Zn2BeTe3, (100)-oriented film, ~8 Å slab cut parallel to {110} of the cubic parent structure, with S occupying the outermost Te sites by DFT-LDA => ionization potential (IP) 5.67 eV
LaGa3O6 [C2/c] by r²SCAN+rVV10 => computed minimum direct band gap 3.67 eV
ZrHf2Sr3As6 [C2/m, no. 12] by r2SCAN meta-GGA => shortest Hf–As bond length 2.75 angstrom, shortest Zr–As bond length 2.77 angstrom, shortest Sr–As bond length 3.08 angstrom
Ba2NiPo3O12 [R-3m] by r2SCAN meta-GGA => Ni quadrupolar coupling magnitude 8.23 MHz, highest Ni NQR frequency 4.22 MHz, EFG Vzz (Po) -40.9 ×10²¹ V/m², η of the EFG at Po 0.10
KSrCO3F [P-6m2, no. 187], holes by r²SCAN+SOC => Seebeck coefficient S at T = 600 K and doping concentration 1e+18 cm⁻³ 722 μV K⁻¹, Seebeck coefficient S at T = 600 K and doping concentration 1e+19 cm⁻³ 524 μV K⁻¹, Seebeck coefficient S at T = 600 K and doping concentration 1e+20 cm⁻³ 326 μV K⁻¹, Seebeck coefficient S at T = 600 K and doping concentration 1e+21 cm⁻³ 130 μV K⁻¹
Pt2OsLa6Cl3 [C2/m, no. 12] by r²SCAN+rVV10 => ε2 at 3 eV excluding the intraband (Drude) term 8.5, ε2 at 5 eV excluding the intraband (Drude) term 7.0
Ag0.033Sr0.967O [Fm-3m, no. 225], random-alloy phase by r2SCAN meta-GGA => cell volume per atom 17.0 A^3/atom
Sc2LaGe4 [Immm, no. 71] by r2SCAN meta-GGA => elastic stiffness constant C11 164 GPa, elastic stiffness constant C12 46.1 GPa, elastic stiffness constant C13 58.1 GPa, elastic stiffness constant C22 137 GPa, elastic stiffness constant C23 52.4 GPa, elastic stiffness constant C33 103 GPa
SrScF5 [Immm] by r2SCAN meta-GGA => hole mass along the a-axis 9.7 m₀, hole effective mass along the c axis 11 m₀, hole effective mass along the b axis 16 m₀
Ni9CrSc2 [P4/mmm, no. 123], at the lattice parameters of Sc2CrPt9 by DFT (PBEsol) => net magnetization 0.10 Bohr magnetons per atom
YSe2H [Pmn21, no. 31] by r²SCAN+rVV10 shifted to the HSE06 gap => na(589 nm) 2.44, index of refraction for b-polarized light (589 nm) 2.32, nc(589 nm) 2.59
C20H16MnN6O10 [P-1, no. 2] by r²SCAN+rVV10 => cell volume per atom 9.3 A^3/atom
Cd5Te4S [R3m], holes by r²SCAN+SOC (remark: The undoped crystal's own electrons and holes change the coefficient by 10 μV/K or more up to 10¹⁸ per cm³ at 600 K and up to 10¹⁹ at 900 K, and the second set's often at heavier doping and lower temperature too. Those values hang on the gap, and on giving electrons and holes the same relaxation time. r2SCAN usually makes a gap too narrow. HSE06 gives these bands a gap of 0.84 eV) => largest ratio of power factor to scattering time at room temperature with a thermopower of at least 100 μV/K in magnitude 2.4 ×10¹⁰ W/(m K² s), largest ratio of power factor to scattering time at 900 K with a thermopower of at least 100 μV/K in magnitude 20 ×10¹⁰ W/(m K² s)
AgCuAlInTe4 [I-4] by DFT (PBEsol) => arithmetic mean of the Voigt and Reuss shear moduli 19.16 GPa, VRH Young's modulus 51.14 GPa, C11 67.30 GPa, C12 43.81 GPa, C13 43.37 GPa
GaTh [Pnma, no. 62] by r2SCAN meta-GGA => number of electrons in occupied 6d states per Th atom 2.8, thorium 6d band centre (filled states only, Fermi level at zero) -1.66 eV, number of electrons in occupied 5f states per Th atom 0.4, thorium 5f band centre (filled states only, Fermi level at zero) -1.18 eV, number of electrons in occupied 4s states per Ga atom 1.0, gallium 4s band centre (filled states only, Fermi level at zero) -6.23 eV
AlCr3Ta2 [R-3m, no. 166] by r2SCAN meta-GGA => average interband ε₂ between 800 and 2500 nm 47
TaFeSr2O6 [P21/c, no. 14], 600 K by r²SCAN+U => a-axis lattice thermal conductivity of a single 100 nm grain 2.0 W/(m·K), b-axis lattice thermal conductivity of a single 100 nm grain 2.0 W/(m·K), phonon thermal conductivity in the c direction inside one 100 nm grain 1.9 W/(m·K)
Zr2IrPtCu2Al2 [P-4m2] by HISS => computed energy band gap 0.00 eV
HfCu3LiSe4 [P-43m, no. 215] by HSE06 hybrid DFT => computed minimum direct band gap 2.90 eV, computed band gap with SOC 2.72 eV, computed minimum direct band gap with spin-orbit coupling 2.87 eV
ZrSe3 [P21/m, no. 11] by BEEF-vdW => unit-cell edge length a 5.554 angstrom, lattice parameter b 3.790 angstrom, c-axis lattice parameter 9.983 angstrom, β 96.97 deg [expt.: a = 5.415, b = 3.753 Å (monoclinic quasi-1D ZrSe3, 300 K, powder XRD, on the paper's own axes)]
SnPtLaH2 [P63/mmc, no. 194] by r2SCAN meta-GGA => average net Bader charge per La atom 1.68 e, average net Bader charge per Pt atom -1.09 e, average net Bader charge per Sn atom 0.04 e, average net Bader charge per H atom -0.32 e
MgSrTe2 [R-3m, no. 166] by r²SCAN+rVV10 => average on-site force constant of Sr 69 N/m, average on-site force constant of Mg 38 N/m, average on-site force constant of Te 71 N/m
La6RhGe2S14 [P1] by HSE06 hybrid DFT => computed minimum direct band gap 1.70 eV
Sc2KI6 [P-31m, no. 162] by r2SCAN meta-GGA => enthalpy of formation -1.59 eV/atom